First-principles data

With r2SCAN, we obtain for tetragonal Sc<sub>2</sub>Pt<sub>8</sub>P [P4/mmm, no. 123] (at 4.5 GPa) a lattice constant a of 3.934 Å, a lattice constant c of 10.92 Å, a density of 16.52 g/cm³, a mean distance to the nearest neighbour of 2.624 Å, a shortest distance from Sc to its first shell of neighbours of 2.782 Å and a longest distance from Sc to its first shell of neighbours of 2.826 Å.
Calculations on orthorhombic WTiTe<sub>4</sub> [Cmm2, no. 35] with r²SCAN+rVV10 yield a lattice constant a of 3.631 Å, a lattice constant b of 14.12 Å, a lattice constant c of 6.322 Å, a density of 7.605 g/cm³ and a mean distance to the nearest neighbour of 2.741 Å.
Calculations on rhombohedral Sc<sub>2</sub>PbSnO<sub>6</sub> [R3, no. 146] with r2SCAN yield a lattice constant a of 5.541 Å, a lattice constant c of 14.73 Å, a density of 6.510 g/cm³ and a mean distance to the nearest neighbour of 2.097 Å.
With r2SCAN, we obtain for tetragonal InGa<sub>6</sub>As<sub>7</sub> [I-4m2, no. 119] a lattice constant a of 4.050 Å, a lattice constant c of 40.16 Å, a density of 5.333 g/cm³ and a mean distance to the nearest neighbour of 2.471 Å.
With PBEsol, we obtain for hexagonal PuRhGa [P-62m, no. 189] (remark: not the ground state) a lattice constant a of 6.929 Å, a lattice constant c of 3.948 Å, a density of 12.64 g/cm³ and a mean distance to the nearest neighbour of 2.704 Å.
With PBEsol, we obtain for monoclinic Co<sub>5</sub>Ni<sub>2</sub> [C2/m, no. 12] a lattice constant a of 7.706 Å, a lattice constant b of 3.484 Å, a lattice constant c of 5.466 Å, a density of 9.427 g/cm³, a mean distance to the nearest neighbour of 2.432 Å and a β of the conventional cell of 98.41 °.
Calculations on trigonal Sn<sub>3</sub>S<sub>3</sub>Se<sub>2</sub>Te [P3m1, no. 156] with r²SCAN+D3(BJ) yield a lattice constant a of 3.779 Å, a lattice constant c of 18.60 Å, a density of 5.327 g/cm³, a mean distance to the nearest neighbour of 2.669 Å, a shortest distance from Te to its first shell of neighbours of 2.894 Å and a longest distance from Te to its first shell of neighbours of 2.894 Å.
With HSE06+D3, we obtain for trigonal Ca<sub>2</sub>Al<sub>2</sub>Se<sub>5</sub> [P-3m1, no. 164] (+1.5% biaxial strain in the (0001) plane) a lattice constant a of 4.066 Å, a lattice constant c of 16.64 Å, a density of 3.686 g/cm³, a mean distance to the nearest neighbour of 2.537 Å, a shortest distance from Ca to its first shell of neighbours of 2.861 Å and a longest distance from Ca to its first shell of neighbours of 2.929 Å.
With r2SCAN, we obtain for orthorhombic niobium arsenide [Cmcm, no. 63] a lattice constant a of 3.491 Å, a lattice constant b of 9.337 Å, a lattice constant c of 12.67 Å, a density of 8.100 g/cm³ and a mean distance to the nearest neighbour of 2.610 Å. Measurements on NbAs (tetragonal, I41md) find a density of 7.93 g/cm³.
With r2SCAN, we obtain for face-centered cubic iridium (-2.25% uniaxial strain along [111]) a lattice constant a of 3.830 Å, a density of 22.73 g/cm³, a mean distance to the nearest neighbour of 2.683 Å, a shortest distance from Ir to its first shell of neighbours of 2.683 Å, a longest distance from Ir to its first shell of neighbours of 2.733 Å and a mean transverse strain of 0.525 %. Measurements on unstrained Ir (Fm-3m) find a = 3.839 Å (293 K) and a density of 22420 kg/m³, or 22.42 g/cm³ (at STP).
With r²SCAN0, we obtain for barite (barium sulfate) a lattice constant a of 8.851 Å, a lattice constant b of 5.447 Å and a lattice constant c of 7.141 Å. Experimentally, it has a = 8.886, b = 5.455, c = 7.16 Å (single crystal, 300 K, single-crystal X-ray diffraction, on the paper's own axes).
With PBEsol, we obtain for orthorhombic ZrFeH [Pmma, no. 51] a lattice constant a of 4.531 Å, a lattice constant b of 3.199 Å, a lattice constant c of 4.615 Å, a density of 7.352 g/cm³ and a mean distance to the nearest neighbour of 1.915 Å.
Calculations on monoclinic Mo<sub>2</sub>Re<sub>2</sub>SSe<sub>7</sub> [Cm, no. 8] with r²SCAN+D3(BJ) yield a lattice constant a of 26.55 Å, a lattice constant b of 3.218 Å, a lattice constant c of 5.777 Å, a density of 7.921 g/cm³, a mean distance to the nearest neighbour of 2.479 Å and a β of the conventional cell of 102.6 °.
With r2SCAN, we obtain for BeAg2GeO4 [I-4] a lattice constant a of 4.955 Å, a lattice constant c of 7.670 Å, a density of 6.374 g/cm³ and a mean distance to the nearest neighbour of 1.847 Å.
With HSE06, we obtain for a Se<sub>Br</sub> center (next to 2 K and 2 Sr) in orthorhombic KSrBr<sub>3</sub> [Cmcm, no. 63] (1 in 18) a lattice constant a of 4.452 Å, a lattice constant b of 14.70 Å, a lattice constant c of 11.18 Å, a mean distance from the doped site to its 4 nearest neighbours of 3.240 Å and a change in volume per atom of 0.532 %.
With PBEsol, we obtain for trigonal SrAg<sub>2</sub>Te<sub>2</sub> [P-3m1, no. 164] a lattice constant a of 4.628 Å and a lattice constant c of 7.545 Å.
With r2SCAN, we obtain for a Co<sub>Rh</sub> center in tetragonal V<sub>3</sub>RhAu [I4mm, no. 107] (1 in 5) a lattice constant a of 3.034 Å, a lattice constant c of 15.26 Å, a mean distance from the doped site to its 13 nearest neighbours of 2.766 Å and a change in volume per atom of -1.108 %.
With revPBE, we obtain for orthorhombic EuCdGeSe<sub>4</sub> [Ama2, no. 40] a lattice constant a of 11.023 Å, a lattice constant b of 10.918 Å and a lattice constant c of 6.818 Å. Experiment gives EuCdGeSe4 (Ama2) a = 10.752, b = 10.627, c = 6.674 Å (293 K, X-ray diffraction, on the paper's own axes).
With PBEsol, we obtain for rock-salt SnTe [Fm-3m] a lattice constant a of 6.280 Å, a density of 6.606 g/cm³, a mean distance to the nearest neighbour of 3.140 Å and a mean distance from Sn to its 6 nearest neighbours of 3.140 Å. Experiment gives SnTe (Fm-3m) a = 6.29 Å (β, cubic) and a density of 6.45 g/cm³ (cubic).
With r2SCAN, we obtain for In6P4AsSb [P3m1] (at 3 GPa) a lattice constant a of 4.197 Å, a lattice constant c of 20.82 Å, a density of 5.278 g/cm³, a mean distance to the nearest neighbour of 2.559 Å, a shortest distance from In to its first shell of neighbours of 2.530 Å and a longest distance from In to its first shell of neighbours of 2.784 Å.
Calculations on Pb4SnS5 [C2/m] with HSE06 yield a lattice constant a of 13.93 Å, a lattice constant b of 4.199 Å, a lattice constant c of 10.29 Å, a density of 7.025 g/cm³, a mean distance to the nearest neighbour of 2.948 Å and a β of the conventional cell of 119.5 °.
With r2SCAN, we obtain for trigonal AuAgCu<sub>2</sub>In<sub>2</sub> [P3m1, no. 156] a lattice constant a of 4.562 Å, a lattice constant c of 5.628 Å, a density of 10.83 g/cm³ and a mean distance to the nearest neighbour of 2.717 Å.
With PBEsol, we obtain for a Li<sub>Cu</sub> center in gamma-TiCu [P4/nmm, no. 129] (1 in 16) a lattice constant a of 3.073 Å, a lattice constant c of 5.871 Å, a mean distance from the doped site to its 9 nearest neighbours of 2.595 Å and a change in volume per atom of 0.322 %.
With r2SCAN, we obtain for D019 MoCo3 [P63/mmc] a lattice constant a of 5.047 Å, a lattice constant c of 4.112 Å, a density of 9.985 g/cm³ and a mean distance to the nearest neighbour of 2.483 Å. Experimentally, MoCo3 (P63/mmc) has a = 5.125, c = 4.113 Å (DO19).
Calculations on scheelite-type lead(II) tungstate [I4<sub>1</sub>/a, no. 88] with B3LYP yield a lattice constant a of 5.559 Å and a lattice constant c of 12.289 Å. Experimentally, it has a = 5.45, c = 12.03 Å (H0_4).
With PBEsol, we obtain for tetragonal Pt<sub>4</sub>NiCu<sub>3</sub> [P4/mmm, no. 123] a lattice constant a of 3.847 Å, a lattice constant c of 7.120 Å, a density of 16.23 g/cm³, a mean distance to the nearest neighbour of 2.614 Å, a shortest distance from Ni to its first shell of neighbours of 2.607 Å and a longest distance from Ni to its first shell of neighbours of 2.720 Å.
Calculations on orthorhombic CrFeIr<sub>2</sub> [Pmmm, no. 47] with r2SCAN yield a lattice constant a of 2.789 Å, a lattice constant b of 3.467 Å, a lattice constant c of 5.604 Å, a density of 15.09 g/cm³ and a mean distance to the nearest neighbour of 2.629 Å.
With r2SCAN, we obtain for monoclinic Sr<sub>2</sub>ScSbO<sub>6</sub> [C2/m, no. 12] a lattice constant a of 9.837 Å, a lattice constant b of 5.686 Å and a lattice constant c of 5.719 Å.
Calculations on a Ge<sub>As</sub> center (site 2 of 2) in monoclinic ordered NbAs<sub>0.25</sub>P<sub>0.75</sub> [Cm, no. 8] (1 in 4) with r2SCAN yield a lattice constant a of 15.31 Å, a lattice constant b of 3.384 Å, a lattice constant c of 12.00 Å, a mean distance from the doped site to its 6 nearest neighbours of 2.610 Å and a change in volume per atom of 0.069 %.
With HSE06, we obtain for cubic Be<sub>3</sub>ZnSe<sub>4</sub> [P-43m, no. 215] (at 10 GPa) a lattice constant a of 5.105 Å, a density of 5.097 g/cm³, a mean distance to the nearest neighbour of 2.193 Å, a shortest distance from Se to its first shell of neighbours of 2.173 Å, a longest distance from Se to its first shell of neighbours of 2.330 Å and a change in volume of -10.13 %.
Calculations on rhombohedral HfNb<sub>2</sub>Si<sub>2</sub>C<sub>5</sub> [R3m, no. 160] (-3% biaxial strain in the (0001) plane) with r2SCAN yield a lattice constant a of 3.190 Å, a lattice constant c of 42.48 Å, a density of 6.394 g/cm³, a mean distance to the nearest neighbour of 1.957 Å, a shortest distance from C to its first shell of neighbours of 1.852 Å and a longest distance from C to its first shell of neighbours of 2.219 Å.
With r2SCAN, we obtain for trigonal MgCd<sub>2</sub>Hg<sub>3</sub>Te<sub>6</sub> [P3m1, no. 156] a lattice constant a of 4.638 Å, a lattice constant c of 22.62 Å, a density of 6.370 g/cm³ and a mean distance to the nearest neighbour of 2.831 Å.